Simulation summary

We ran HSE06+D3 on C<sub>11</sub>H<sub>13</sub>ClN<sub>2</sub>O (space group P-1) and found that its a-axis lattice constant is 7.182 angstrom, its cell parameter along the b axis is 8.591 angstrom, its c is 9.779 angstrom, its crystal density is 1.389 g/cc, its average nearest-neighbor distance is 1.155 angstrom and its min. O–1NN distance is 1.004 angstrom. In experiments on it, a = 7.348, b = 8.642, c = 9.832 Å (single crystal, 296 K, single-crystal X-ray diffraction, on the paper's own axes).
We ran r²SCAN on the Y-Cu-Ga compound YCuGa<sub>2</sub> (space group Cmmm) and found that its partial DOS of Y 4d states at E<sub>F</sub> per eV and Y atom is 0.78, its partial DOS of Cu 3d states at E<sub>F</sub> per eV and Cu atom is 0.15, its partial DOS of Ga 4s states at E<sub>F</sub> per eV and Ga atom is 0.028 and its partial DOS of Ga 4p states at E<sub>F</sub> per eV and Ga atom is 0.36.
We ran r²SCAN on the (10-10) surface of Nb2RuAl3 (space group P63/mmc) and found that its work function Φ is 4.08 eV.
When CaLa3S4 (space group Cmmm) is calculated with r²SCAN, the calcium electric field gradient (V<sub>zz</sub>) is 0.11 ×10²¹ V/m², the asymmetry parameter of the electric field gradient at Ca is 0.45, the size of the Ca NMR quadrupolar coupling C<sub>Q</sub> is 0.112 MHz and the frequency of the uppermost Ca NQR line is 0.023 MHz.
We ran r²SCAN on potassium aurate (space group Cmcm) and found that its potassium electric field gradient (V<sub>zz</sub>) is 0.55 ×10²¹ V/m², its asymmetry parameter of the electric field gradient at K is 0.57, its size of the K NMR quadrupolar coupling C<sub>Q</sub> is 0.809 MHz, its frequency of the uppermost K NQR line is 0.425 MHz, its oxygen electric field gradient (V<sub>zz</sub>) is -14.4 ×10²¹ V/m² and its asymmetry parameter of the electric field gradient at O is 0.34.
We ran r²SCAN on a solid solution of nickel in silver at a temperature of 800 K and found that its grain boundary segregation free energy is -0.244 eV, its lowest site segregation energy ΔE<sub>seg</sub> is -0.306 eV and its ΔV per solute atom is -7.258 Å³.
When Fr<sub>3</sub>ScF<sub>6</sub> (francium scandium fluoride) (space group I4/m) is calculated with r2SCAN+D3(BJ), the calculated bandgap is 6.54 eV.
We ran r2SCAN+U shifted to the HSE06 gap on Ca<sub>3</sub>Cr<sub>2</sub>O<sub>7</sub> (calcium chromium oxide) (space group I4/mmm) and found that its n<sub>o</sub>(589 nm) is 2.33 and its c-axis refractive index at 589 nm is 3.25.